Computed values

Calculations on UFeAs$_2$ (space group P4/nmm, no. 129) with r²SCAN yield a cell volume per atom of 18.8 Å³ per atom.
Calculations on NaTl$_3$Zn$_2$F$_8$ (space group P-3m1, no. 164) with r²SCAN yield an in-plane (ab) hole effective mass of 3.6 m_0 and a c-axis hole mass m$_h$,c of 5.2 m_0.
Calculations on K2B4O7 (space group P-1) with optB88-vdW yield a cell volume per atom of 11.9 Å³ per atom. In the lab, it shows a volume of 11.92 Å³/atom (diffraction).
Calculations on F incorporated on the O site (FO) in SiNO glass (atomic ratio Si:N:O = 36.4:18.2:45.5) (mean over sites, Fermi level at the valence band's top, against F2 molecules and O2 molecules) with r²SCAN (remark: the same calculation in HSE06 failed its lab check in oxides; a learned potential made the glass) yield a defect formation enthalpy in charge state +1 of -0.35 eV, a defect formation enthalpy in charge state 0 of 1.90 eV and a defect formation enthalpy in charge state -1 of 4.85 eV.
Calculations on YScMg (space group P4/nmm) with r²SCAN yield a Fermi-level density of states of 0.67 per eV per atom.
Calculations on C$_8$H$_{17}$Cl$_4$N$_3$O$_4$Sn (space group Ima2, no. 46) with r²SCAN+rVV10 yield a hole effective mass along the b axis of 12 m_0 and a hole eff. mass (a direction) of 30 m_0.
With r²SCAN, we obtain for Y$_3$MgRhIr$_2$Sn$_2$ (space group Amm2, no. 38) a Fermi-level density of states g(E$_F$) in the presence of SOC of 0.49 per eV per atom.
With r²SCAN, we obtain for Pd8BiAs2 (space group P-1) a mean Pd Bader volume of 16.2 Å^3, a mean Bi Bader volume of 19.8 Å^3 and a mean As Bader volume of 14.6 Å^3.